When K2Co3Se4 in Fmmm is calculated with r²SCAN, the largest spin moment within a sphere is 1.03 μB.
When Ca2MnO4 in Pbam is calculated with r2SCAN+U, the largest spin moment within a sphere is 2.70 μB, the mean spin splitting in the top 1 eV of filled states is 0.020 eV, the mean spin splitting in the bottom 1 eV of empty states is 0.008 eV and the best other order less best altermagnet is 0.3 meV per magnetic atom. In the lab, Ca2MnO4 (K2NiF4 type) shows an ordered moment of 2 μB (for Mn, neutron diffraction).
We ran r²SCAN on HfZr2FeCu2Al3 in Amm2 and found that its largest spin moment within a sphere is 1.70 μB.
We ran r2SCAN+U on BaCo3O6 in C2/m and found that its largest spin moment within a sphere is 1.04 μB.
When KCmS₂ in R-3m is calculated with r2SCAN+rVV10, the largest spin moment within a sphere is 6.70 μB.
When NiPd5Zn4 in P4/mmm is calculated with r²SCAN, the largest spin moment within a sphere is 0.91 μB.
When Pt₉Rh₂Fe in P4/mmm is calculated with r²SCAN, the largest spin moment within a sphere is 3.57 μB.
We ran r²SCAN on PdNbMnSe₄ in Cm and found that its largest spin moment within a sphere is 4.15 μB.
We ran r²SCAN on Ga₂Ru₄FeSc in P4/mmm and found that its largest spin moment within a sphere is 2.86 μB.
We ran r2SCAN+U on BaSrCoWO6 in R3m and found that its largest spin moment within a sphere is 2.63 μB.
When Ti₂KBr₈ in P-1 is calculated with r2SCAN+U+rVV10, the largest spin moment within a sphere is 0.84 μB.
When Sc2MnFe2 in Pmmn is calculated with r²SCAN, the largest spin moment within a sphere is 3.31 μB.
We ran r²SCAN on V₂NbSb in P4₂/mmc and found that its largest spin moment within a sphere is 0.68 μB.
When AuCu3-type Tl₃U is calculated with r²SCAN, the largest spin moment within a sphere is 2.75 μB. In experiments on it, the ordered moment is 1.6 μB (AuCu3 type, for U, 4.2 K, neutron diffraction).
We ran r²SCAN on UAs2 in P4/nmm and found that its largest spin moment within a sphere is 1.91 μB. In experiments on it, the ordered moment is 1.61 μB (for U, give or take 0.11, by neutron diffraction).
We ran r2SCAN+U on MnWO4 in I-4m2 and found that its largest spin moment within a sphere is 4.14 μB. In the lab, MnWO4 (P2/c) shows an ordered moment of 4.42 μB (for Mn).
We ran r2SCAN+rVV10 on Gd₂H₂ICl₃ in P3m1 and found that its largest spin moment within a sphere is 6.85 μB.
We ran r²SCAN on BaSrCmNbO₆ in P-1 and found that its largest spin moment within a sphere is 6.32 μB.
We ran r2SCAN+U+rVV10 on MnAg₂K₃Br₉ in P-3m1 and found that its largest spin moment within a sphere is 4.30 μB.
When LaCuF6 in R-3 is calculated with r²SCAN, the largest spin moment within a sphere is 1.23 μB.
When Mn2Pd4Cu3 in C2/m is calculated with r²SCAN, the largest spin moment within a sphere is 4.08 μB.
When Ag2IrF6 in P42/mnm is calculated with r²SCAN, the largest spin moment within a sphere is 0.48 μB and the best other order less best altermagnet is -0.8 meV per magnetic atom.
We ran r2SCAN+U on Ti₃CrLa₃O₁₂ in P1 and found that its largest spin moment within a sphere is 2.35 μB.
When SnAu₄Mn in P4/mmm is calculated with r²SCAN, the largest spin moment within a sphere is 4.27 μB.
We ran r²SCAN on Fe₄CaSb₁₂ in Im-3 and found that its largest spin moment within a sphere is 1.45 μB and its best other order less best altermagnet is -20 meV per magnetic atom.
When AuPd₆Mn₂ in Fmmm is calculated with r²SCAN, the largest spin moment within a sphere is 4.17 μB.
When CaV5O7 in P21/m is calculated with r2SCAN+U, the largest spin moment within a sphere is 2.09 μB and the best other order less best altermagnet is -7.6 meV per magnetic atom.
We ran r2SCAN+rVV10 on MnCe₂Na₃Se₆ in C2/m and found that its largest spin moment within a sphere is 4.48 μB.
We ran r²SCAN on RuCoY in Imma and found that its largest spin moment within a sphere is 1.67 μB, its mean spin splitting in the top 1 eV of filled states is 0.224 eV, its mean spin splitting in the bottom 1 eV of empty states is 0.17 eV, its largest spin polarisation of a current is 73 % and its best other order less best altermagnet is 19 meV per magnetic atom.
We ran r2SCAN+U on Fe₂Mg₃O₇ in Cmc2₁ and found that its largest spin moment within a sphere is 3.31 μB and its best other order less best altermagnet is -9.6 meV per magnetic atom.
When C₆H₄Cl₂N₂Ni in Pnma is calculated with r2SCAN+rVV10, the largest spin moment within a sphere is 1.57 μB, the mean spin splitting in the top 1 eV of filled states is 0.001 eV, the mean spin splitting in the bottom 1 eV of empty states is 0.001 eV and the best other order less best altermagnet is 0.1 meV per magnetic atom.
We ran r²SCAN on YbRu2O6 in P-31m and found that its largest spin moment within a sphere is 1.34 μB.